Al2FeHf2V [Amm2] was studied in r2SCAN, where its plasma frequency equals 2.05 eV, its rms Fermi velocity equals 2.00 ×10⁵ m/s, its resistivity times mean free path equals 26.1 ×10⁻¹⁶ Ω m², its lowest plasma frequency equals 1.91 eV, its highest plasma frequency equals 2.15 eV and its resistivity times mean free path along best axis equals 24.3 ×10⁻¹⁶ Ω m².
Within r²SCAN+U, F2MnO3W [Cmcm] is found to have a bulk over shear modulus of 2.17, a longitudinal sound speed of 5.16 km/s, a transverse sound speed of 2.76 km/s, a mean sound speed of 3.08 km/s, a Debye temperature of 387 K and a minimum lattice thermal conductivity of 1.1 W/(m K).
Mn5Fe(PO4)6 [P1] was studied in r²SCAN+U shifted to the HSE06 gap, where its refractive index at long wavelengths equals 1.97, its electronic permittivity equals 3.87, its refractive index at 589 nm equals 2.23, its birefringence at long wavelengths equals 0.074, its birefringence at 589 nm equals 0.205 and its onset of direct absorption at 1 per μm equals 2.14 eV.
CuMgO4V [Cmcm] was studied in r2SCAN, where its thermal expansion at 300 K (a) equals 8.6 ppm/K, its thermal expansion at 300 K (b) equals 15.0 ppm/K and its thermal expansion at 300 K (c) equals 15.2 ppm/K.
AgLaO5Sb2 [P-1] was studied in r²SCAN+rVV10, where its formation energy equals -1.96 eV per atom.
Within r²SCAN+rVV10, cubic YPd3(110) deposited on cubic ScPd3(110), lattice match 3 is found to have a work of separation of 4.24 J/m², a shortest distance across of 2.78 Å and a contact potential of 0.686 eV.
Within HSE06, Al4BaO12Sb2 [I4/m] is found to have a theoretical least direct gap of 5.46 eV, a theoretical band gap with spin-orbit coupling of 5.46 eV and a theoretical least direct gap with spin-orbit coupling of 5.46 eV.
S6SnSr5 [C2/m] was studied in HSE06, where its electronic permittivity equals 5.06, its refractive index equals 2.25, its birefringence equals 0.003, its reflectance below the gap equals 0.148 and its electronic polarisability equals 44.2 Å³ per formula unit.
Within rVV10+SOC, Pt3S3Se5Ta [P3m1] is found to have a density of states within about 0.4 eV of the Fermi level of 0.350 states/eV per atom.
Bi2SSeTe [C2/m] was studied in r²SCAN+D3(BJ), where its density equals 7.224 g/cm³, its mean distance to the nearest neighbour equals 2.906 Å, its lattice constant a equals 20.15 Å, its lattice constant b equals 4.173 Å, its lattice constant c equals 7.217 Å and its β of the conventional cell equals 95.84 °.
FeSc6Te2 [P-62m] was studied in r2SCAN, where its theoretical band gap with spin-orbit coupling equals 0.00 eV. Measurements on FeSc6Te2 (P-62m) find a band gap of 0 eV (a metal, no gap).
Li7Nb8O24 [P1] was studied in r2SCAN, where its magnetisation equals 0.027 T.
Co2CuAl4 [R-3m] was studied in PBEsol, where its bulk modulus equals 147 GPa.
Within Boltzmann equation in the hybrid HSE06, Cu2MgO8P2 [P-1] (temperature: 300) is found to have a mean width of the phonons, as a share of their frequency, at 300 K by the Boltzmann equation in HSE06 of 3.75 % and a share of the lattice thermal conductivity that is tunnelling between modes at 300 K by the Boltzmann equation in HSE06 of 20.54 %.
Within r²SCAN+rVV10, Br5Na2Sc [Cmcm] is found to have a formation energy of -1.80 eV per atom.
BiMoO4 [Pnc2] was studied in r²SCAN+U and HSE06, where its elastic constant (C44) equals 31.7 GPa, its elastic constant (C55) equals 25.8 GPa and its elastic constant (C66) equals 81.1 GPa.
Ga3Cm(BO3)4 [R32] was studied in r2SCAN, where its volume equals 9.8 Å³ per atom.
Within HISS, an Al3IrPd2Y3(10-10) slab [P-62m] (12.1 Å slab) is found to have a theoretical band gap of 0.00 eV.
BBa2Ir2Si2 [C2/m] was studied in r2SCAN, where its interband ε2 (0.5 eV) equals 11, its interband ε2 (0.75 eV) equals 16, its interband ε2 (1 eV) equals 15, its interband ε2 (1.25 eV) equals 13, its interband ε2 (1.5 eV) equals 11 and its interband ε2 (2 eV) equals 11.
Within r²SCAN+rVV10, Br5CdLiNa2 [Cmc21] is found to have an energy above hull of 37 meV/atom, a cohesive energy of 2.90 eV/atom and a density of 3.96 g/cm³.
Electrons in ordered Hf0.5Zr0.5O2 [I41/a] was studied in HSE06 + SOC, where its Seebeck coefficient at 300 K (doping 1e+18 per cm³) equals -491 μV/K, its Seebeck coefficient at 300 K (doping 1e+19 per cm³) equals -296 μV/K, its Seebeck coefficient at 300 K (doping 1e+20 per cm³) equals -124 μV/K and its Seebeck coefficient at 300 K (doping 1e+21 per cm³) equals -82 μV/K.
C on N's site in Li2NbPN4 [Pc] was studied in r²SCAN, against HSE06's band edges, where its defect's donor level, below the conduction-band bottom equals 2.81 eV, its defect's acceptor level, above the valence-band top equals 1.47 eV, its defect's deepest level, from the nearer band edge equals 1.47 eV, its peak energy of the acceptor's emission equals 1.42 eV and its defect's classical barrier to capture equals 0.81 eV.
Within vdW-DF-C09, BaPb3Rh [I4mm] is found to have a formation energy of -0.38 eV per atom.
Co3Fe2Ga [P-3m1] was studied in r2SCAN, where its net magnetic moment equals 1.67 μB per atom.